DFT results

r²SCAN predicts that orthorhombic Ni5PdB2 in Immm, No. 71 has an E_above_hull of 96 meV/atom, a cohesive energy of 5.12 eV per atom, a density of states at the Fermi level of 0.50 per eV per atom, a bare Sommerfeld coefficient of 9.36 mJ/(mol K²) and a density ρ of 8.62 g/cm3.
r²SCAN gives AuSn2 with Ag on 1 of 8 Au sites and Al on 3 of 16 Sn sites (remark: it fails the test of stability) a volume change relative to the constituent elements of 3.69 %, a formation enthalpy of -0.1338 eV/atom and a reaction energy for formation from competing phases of 0.0755 eV/atom.
r²SCAN predicts that monoclinic Tb5O4(SeO3)2Cl3 in C2/m, No. 12 has a phonon entropy at 50 K of 52 J/(mol K), a phonon entropy at 100 K of 162 J/(mol K), a phonon entropy at 200 K of 358 J/(mol K), a phonon entropy at 298 K of 510 J/(mol K), a phonon entropy at 600 K of 820 J/(mol K) and a phonon entropy at 1000 K of 1064 J/(mol K).
r²SCAN predicts that Au2ZnIn in Pmmn has an E_above_hull of 35 meV/atom, a cohesive energy of 2.90 eV per atom, a density of states at the Fermi level of 0.32 per eV per atom, a bare Sommerfeld coefficient of 3.04 mJ/(mol K²), a density ρ of 12.02 g/cm3 and a formation energy E_f calculated with spin–orbit coupling (SOC) of -0.232 eV per atom.
r2SCAN+rVV10 predicts that cubic FrNpSe3 in Pm-3m, No. 221 has an E_above_hull of 62 meV/atom, a density of states at the Fermi level of 0.28 per eV per atom, a bare Sommerfeld coefficient of 3.30 mJ/(mol K²), a density ρ of 6.96 g/cm3 and a formation energy E_f calculated with spin–orbit coupling (SOC) of -1.359 eV per atom.
r²SCAN predicts that tetragonal SrPdAuSn2 in I-4m2, No. 119 has an E_above_hull of 62 meV/atom, a cohesive energy of 3.80 eV per atom, a density of states at the Fermi level of 0.44 per eV per atom, a bare Sommerfeld coefficient of 5.20 mJ/(mol K²), a density ρ of 8.47 g/cm3 and a formation energy E_f calculated with spin–orbit coupling (SOC) of -0.630 eV per atom.
r²SCAN gives hexagonal Y3WO6(BO3) in P63, No. 173 a phonon entropy at 50 K of 14 J/(mol K), a phonon entropy at 100 K of 62 J/(mol K), a phonon entropy at 200 K of 165 J/(mol K), a phonon entropy at 298 K of 255 J/(mol K), a phonon entropy at 600 K of 455 J/(mol K) and a phonon entropy at 1000 K of 622 J/(mol K).
r²SCAN gives orthorhombic EuTa6O16 in Amm2, No. 38 an E_above_hull of 14 meV/atom, a cohesive energy of 7.31 eV per atom, a density of states at the Fermi level of 0.19 per eV per atom, a bare Sommerfeld coefficient of 10.1 mJ/(mol K²), a density ρ of 8.41 g/cm3 and a formation energy E_f calculated with spin–orbit coupling (SOC) of -3.158 eV per atom.
r2SCAN+rVV10 gives rhombohedral InTi4Te8 in R-3m, No. 166 an E_above_hull of 44 meV/atom, a cohesive energy of 4.00 eV per atom, a density of states at the Fermi level of 0.45 per eV per atom, a bare Sommerfeld coefficient of 13.8 mJ/(mol K²), a density ρ of 5.71 g/cm3 and a formation energy E_f calculated with spin–orbit coupling (SOC) of -0.738 eV per atom.
r²SCAN gives tetragonal Mn3Zn in P4/mmm, No. 123 an E_above_hull of 5 meV/atom, a cohesive energy of 2.85 eV per atom, a density of states at the Fermi level of 0.55 per eV per atom, a bare Sommerfeld coefficient of 5.16 mJ/(mol K²) and a density ρ of 6.59 g/cm3.
r²SCAN gives Ce4Rh4Si3 in C2/c an E_above_hull of 0.0 meV/atom, a cohesive energy of 5.69 eV per atom, a density of states at the Fermi level of 0.87 per eV per atom, a bare Sommerfeld coefficient of 22.4 mJ/(mol K²) and a density ρ of 8.05 g/cm3.
r2SCAN+rVV10 predicts that rhombohedral ZrSnO3 in R-3, No. 148 has a phonon entropy at 50 K of 11.5 J/(mol K), a phonon entropy at 100 K of 33.0 J/(mol K), a phonon entropy at 200 K of 77.0 J/(mol K), a phonon entropy at 298 K of 114.0 J/(mol K), a phonon entropy at 600 K of 191.0 J/(mol K) and a phonon entropy at 1000 K of 252.5 J/(mol K).
r²SCAN predicts that tetragonal Mn2PtGa in P4/mmm, No. 123 has an E_above_hull of 0.0 meV/atom, a cohesive energy of 4.28 eV per atom, a density of states at the Fermi level of 0.39 per eV per atom, a bare Sommerfeld coefficient of 3.72 mJ/(mol K²), a density ρ of 10.69 g/cm3 and a formation energy E_f calculated with spin–orbit coupling (SOC) of -0.529 eV per atom.
PET-OMAD-S (machine-learned potential) predicts that MgO (magnesia) has an average linear thermal expansion coefficient at 300 K of 10.96 ppm/K, an average Grüneisen parameter at 300 K of 1.607, a Cp at 300 K of 37.92 J/(mol K) and an absolute entropy at 298.15 K of 27.76 J/(mol K). Experimentally, it has a linear thermal expansion coefficient of 13 10⁻⁶/K (ceramic, 298 to 973 K), a Grüneisen parameter of 1.52 (thermodynamic properties analysis), a heat capacity of 37.2 J/(mol K) (periclase, 298 K) and a standard entropy of 27 J/(mol K) (cubic).
r²SCAN predicts that tetragonal Mg4Rh3Pt in I4/mmm, No. 139 has an E_above_hull of 1 meV/atom, a cohesive energy of 4.21 eV per atom, a density of states at the Fermi level of 0.41 per eV per atom, a bare Sommerfeld coefficient of 7.68 mJ/(mol K²), a density ρ of 8.39 g/cm3 and a formation energy E_f calculated with spin–orbit coupling (SOC) of -0.589 eV per atom.
r2SCAN, harmonic, at constant volume gives B-type yttria (Y2O3) a constant-volume heat capacity at 298 K (r2SCAN, harmonic approximation) of 101.0 J/(mol K). Measurements on Y2O3 (Ia-3) find a heat capacity of 102 J/(mol K) (298.15 K, evaluated compilation).
r²SCAN predicts that NdP in Fm-3m has an E_above_hull of 0.0 meV/atom, a density of states at the Fermi level of 0.08 per eV per atom, a bare Sommerfeld coefficient of 0.38 mJ/(mol K²) and a density ρ of 5.65 g/cm3. Measurements on it find a density of 5.94 g/cm³ (X-ray).
PBEsol+DMFT gives cubic Pt7Pd in Fm-3m, No. 225 ((001) plane strained biaxially by +1.5%) a Sommerfeld coefficient γ of 35.760 mJ/(mol K²).
PET-OMAD-S (machine-learned potential) predicts that tetragonal LaNi2Si2 in I4/mmm, No. 139 has a lowest optical-branch frequency at the BZ center (negative for an imaginary mode) of 118.0 cm⁻¹, an average linear thermal expansion coefficient at 300 K of 12.01 ppm/K, an average Grüneisen parameter at 300 K of 1.768, a Cp at 300 K of 116.10 J/(mol K) and an absolute entropy at 298.15 K of 150.70 J/(mol K).
r2SCAN+rVV10 gives amorphous Si oxynitride with 23% N (remark: a learned potential made the glass; the cells have voids) a S_vib at T = 300 K of 1.50 k_B per atom and a zero-point energy (ZPE) of 107 meV/atom.
PET-OMAD-S (machine-learned potential) gives trigonal Al3PAsSb in P3m1, No. 156 a lowest optical-branch frequency at the BZ center (negative for an imaginary mode) of 51.45 cm⁻¹, an average linear thermal expansion coefficient at 300 K of 4.034 ppm/K, an α⊥c(300 K) of 7.195 ppm/K, a linear thermal expansion coefficient parallel to the c axis at 300 K of -2.288 ppm/K, an average Grüneisen parameter at 300 K of 0.509 and a Cp at 300 K of 132.30 J/(mol K).
GGA-PBEsol gives rhombohedral BaSrNF in R3m, No. 160 an absolute entropy at 298.15 K of 134.20 J/(mol K).
r2SCAN+rVV10 predicts that amorphous TaPbAlOx (Ta:Pb:Al = 58:31:11) (remark: a learned potential made the glass) has a S_vib at T = 300 K of 2.81 k_B per atom and a zero-point energy (ZPE) of 66.3 meV/atom.
r²SCAN predicts that orthorhombic Ca2Au3Al in Fmmm, No. 69 has an E_above_hull of 60 meV/atom, a cohesive energy of 3.73 eV per atom, a density of states at the Fermi level of 0.54 per eV per atom, a bare Sommerfeld coefficient of 7.68 mJ/(mol K²), a density ρ of 8.65 g/cm3 and a formation energy E_f calculated with spin–orbit coupling (SOC) of -0.735 eV per atom.
PBEsol+DMFT predicts that NiSe2 in P-3m1 has a Sommerfeld coefficient γ of 3.486 mJ/(mol K²). Measurements on NiSe2 (Pa-3) find a Sommerfeld coefficient of 8.49 mJ/(mol K²) (by heat capacity).
r2SCAN+rVV10 gives rhombohedral Rb4TlNp3Se8 in R-3m, No. 166 an E_above_hull of 16 meV/atom, a cohesive energy of 4.16 eV per atom, a density of states at the Fermi level of 0.30 per eV per atom, a bare Sommerfeld coefficient of 11.2 mJ/(mol K²), a density ρ of 6.13 g/cm3 and a formation energy E_f calculated with spin–orbit coupling (SOC) of -1.487 eV per atom.
r²SCAN gives tetragonal NbRh8 in I4/mmm, No. 139 an E_above_hull of 20 meV/atom, a cohesive energy of 5.79 eV per atom, a density of states at the Fermi level of 0.96 per eV per atom, a bare Sommerfeld coefficient of 20.25 mJ/(mol K²) and a density ρ of 11.99 g/cm3.
r²SCAN gives B19 VPt in Pmma an E_above_hull of 0.0 meV/atom, a cohesive energy of 5.85 eV per atom, a density of states at the Fermi level of 0.48 per eV per atom, a bare Sommerfeld coefficient of 2.26 mJ/(mol K²), a density ρ of 14.25 g/cm3 and a formation energy E_f calculated with spin–orbit coupling (SOC) of -0.674 eV per atom.
r2SCAN+rVV10 predicts that amorphous BYSiOx (B:Y:Si = 68:17:15) (remark: a learned potential made the glass) has a S_vib at T = 300 K of 1.70 k_B per atom and a zero-point energy (ZPE) of 115 meV/atom.
PBEsol+DMFT gives Hf3NbRu3Co in Amm2 a Sommerfeld coefficient γ of 25.280 mJ/(mol K²).
r²SCAN predicts that orthorhombic LaPdAg in Pnma, No. 62 has an E_above_hull of 0.0 meV/atom, a cohesive energy of 4.27 eV per atom, a density of states at the Fermi level of 0.48 per eV per atom, a bare Sommerfeld coefficient of 3.39 mJ/(mol K²) and a density ρ of 8.62 g/cm3.
r²SCAN gives trigonal Sc3Au2In in P-3m1, No. 164 an E_above_hull of 2 meV/atom, a cohesive energy of 4.32 eV per atom, a density of states at the Fermi level of 0.64 per eV per atom, a bare Sommerfeld coefficient of 9.00 mJ/(mol K²), a density ρ of 8.81 g/cm3 and a formation energy E_f calculated with spin–orbit coupling (SOC) of -0.794 eV per atom.